Computed values

magnesium zinc oxide (MgZnO2) (R-3m, no. 166), (11-20) in-plane biaxial strain of -0.75% by DFT (PBEsol) (remark: without LO-TO splitting) -> highest phonon wavenumber at q = 0 (without LO–TO splitting) 542 cm-1
aluminum niobium carbide (AlNbC) (R3m, no. 160) by PET-MAD-S 1.6 (machine-learned potential) -> K0 161 GPa
strontium copper indium nitride (Sr8Cu3In4N5) (Immm, no. 71) by DFT (PBE) -> crystal density 5.16 g cm⁻³, energy relative to the most stable decomposition products -18 meV per atom, cohesive energy per atom 3.45 eV atom⁻¹, density of states at the Fermi level 0.19 per eV per atom [lab value: density = 5.26 g/cm³ (orthorhombic, single crystal, calculated from X-ray cell)]
YbBeSi (P63/mmc) by BEEF-vdW -> crystal density 6.56 g cm⁻³, density of states at the Fermi level 0.92 per eV per atom
HfTeSe (P3m1, no. 156) by r2SCAN meta-GGA -> formation energy from the elements -1.27 eV atom⁻¹
mercury zinc telluride (HgZnTe2) (R3m, no. 160) by DFT (PBE) -> volume per atom 32.9 Å³ per atom
CrSiO3 (Pmma), double counting: following, kelvin: 600 by PBEsol+DMFT at 600 K -> magnetic-ion character at the poorer band edge in DMFT, set to 0 if gapless or if a wide band determines the gap 77 %
Ti4CN3 (P4/mmm, no. 123) by r2SCAN meta-GGA -> lowest zone-centre optic mode frequency (negative when imaginary) 206.0 cm-1
vanadium fluoride (VF2) (P-3m1, no. 164) by r²SCAN+U -> crystal density 3.84 g cm⁻³, energy relative to the most stable decomposition products 105 meV per atom [lab value: VF2 (P42/mnm): density = 3.96 g/cm³ (293 K)]
Tl2TiF6 (P-3m1) by HSE06 hybrid DFT -> calculated minimum direct band gap 5.79 eV, crystal density 6.09 g cm⁻³, energy relative to the most stable decomposition products -20 meV per atom
tungsten sulfide (WS3) (Pm-3m, no. 221) by HSE06 hybrid DFT -> calculated energy gap 0.00 eV
hcp Mg (P6_3/mmc, no. 194) by vdW-DF2 -> electronic DOS in a window of about ±0.2 eV centered on the Fermi energy 0.389 states/eV per atom, average Fermi velocity 10.35 10⁵ m/s
NaInO2 (R-3m), -0.5% uniaxial strain along [0001] by DFT (PBEsol) -> conduction-band effective mass 0.27 m_0
intermetallic LiMnBi (P4/nmm, no. 129) by r²SCAN+rVV10 -> site magnetic moment (max.) 4.12 Bohr magnetons, spontaneous magnetization 0.00 T, ferromagnetic stabilization energy relative to the lowest competing magnetic order -260 meV per magnetic atom
intermetallic NbRe2 (I4/mmm, no. 139) by r2SCAN meta-GGA -> electrical resistivity at 300 K 14.8 μΩ·cm
InGa2PBi2 (I-4m2, no. 119) by r2SCAN meta-GGA -> crystal density 6.576 g cm⁻³, mean nearest-neighbour (NN) spacing 2.628 angstrom, unit-cell parameter a 4.341 angstrom, lattice constant c 18.85 angstrom, average Bi-site bond length (4 nearest neighbors) 2.780 angstrom
fergusonite LaNbO4 (C2/c, no. 15), neutral vacant oxygen site (Va_O), in the oxygen-rich limit by r2SCAN meta-GGA -> defect formation energy 6.10 eV
cubic BaCl2 by PET-OMAD-S (machine-learned potential) -> K0 32 GPa [lab value: BaCl2 (Pnma): bulk modulus = 47.2 GPa]
zinc aluminum telluride (ZnAl2Te4) (Pc, no. 7) by r2SCAN meta-GGA -> crystal density 4.78 g cm⁻³, energy relative to the most stable decomposition products 6 meV per atom, cohesive energy per atom 3.11 eV atom⁻¹ [lab value: ZnAl2Te4 (phase not stated): density = 4.95 g/cm³ (structure assignment uncertain)]
iron cobalt silicide (FeCoSi4) (R-3m, no. 166), (0001) in-plane biaxial strain of +1.2% by DFT (PBEsol) -> volume per atom 12.9 Å³ per atom
lithium silver oxide (Li2AgO2) (C2/m, no. 12) by r2SCAN meta-GGA -> crystal density 4.91 g cm⁻³, energy relative to the most stable decomposition products 91 meV per atom
SbSI (Pnma) by a calculation of effective masses (r²SCAN on HSE06+D3's structure, without spin-orbit coupling) -> mean hole effective mass mh* 0.79 m_0, electron DOS mass 1.20 m_0, electron effective mass along the lightest direction (r2SCAN) 0.22 m_0, heaviest principal electron mass 1.80 m_0, energy separation to the next conduction band at the CBM 0.08 eV, hole density-of-states effective mass 2.86 m_0
defect chalcopyrite CdGa2Te4 by DFT (PBEsol) -> Hill shear modulus 17.48 GPa, E_VRH 44.05 GPa, C11 44.71 GPa, C12 19.04 GPa, C13 25.56 GPa
tetragonal SiS2 (I-42d) by GW (G0W0@PBE) -> calculated energy gap 4.61 eV
Sb2O5 (Cmcm, no. 63), fluorine atom occupying an oxygen lattice site (F_O) (site 3 of 3), sublattice concentration 1/30 by PBE+D3(BJ) -> calculated largest spacing between adjacent energy levels near the Fermi level 0.365 eV, calculated electronic gap between occupied and empty levels 0.000 eV [lab value: Sb2O5 (phase not stated): band gap = 3.0 eV (anodic passive film on the metal)]
Cs2Nb3Sn5Br (R-3m) by a learned potential, quasi-harmonic to first order, on a structure that the potential relaxed and DFT didn't -> αL (directional avg., 300 K, ML potential) 28.5 ×10⁻⁶ K⁻¹, thermodynamic Grüneisen parameter at room temperature computed with a machine-learned interatomic potential 1.08, thermal pressure coefficient at room temperature from a machine-learning potential 1.28 MPa/K, a-axis CTE at room temperature (MLIP) 10.5 ×10⁻⁶ K⁻¹, MLIP-predicted axial thermal expansion coefficient αb at room temperature 10.5 ×10⁻⁶ K⁻¹, thermal expansion coefficient along the c axis at room temperature from a machine-learned potential 64.4 ×10⁻⁶ K⁻¹
silver gallium aluminum telluride (Ag2GaAlTe4) (I-4, no. 82) by HSE06 hybrid DFT -> calculated energy gap 1.59 eV
blue gold (AuIn2) by r2SCAN meta-GGA -> volume per atom 23.6 Å³ per atom [lab value: volume = 22.91 Å³/atom (diffraction)]
Ti3Mo2Si3C (P63/mcm) by r2SCAN meta-GGA -> crystal density 5.88 g cm⁻³, energy relative to the most stable decomposition products -30 meV per atom, cohesive energy per atom 5.98 eV atom⁻¹, density of states at the Fermi level 0.50 per eV per atom
PbMo6Se6S2 (P-1) by r2SCAN meta-GGA -> crystal density 6.96 g cm⁻³, energy relative to the most stable decomposition products 28 meV per atom, cohesive energy per atom 4.49 eV atom⁻¹, density of states at the Fermi level 0.39 per eV per atom
Ga2AlBN4 (P-42m, no. 111), (001) in-plane biaxial strain of +2.25% by DFT (PBEsol) -> transverse sound velocity vt of the polycrystalline aggregate 5.237 km/s, Debye temperature derived from elastic moduli 807.4 K
Sr2Cu3O4Cl2 (I4/mmm, no. 139) by DFT (PBE) -> site magnetic moment (max.) 0.52 Bohr magnetons, spontaneous magnetization 0.00 T, magnitude of the spin polarisation P at the Fermi energy 0.0 %, ferromagnetic stabilization energy relative to the lowest competing magnetic order -19 meV per magnetic atom [lab value: ordered moment = 0.4 μB (single crystal, for Cu, 10 K, neutron diffraction)]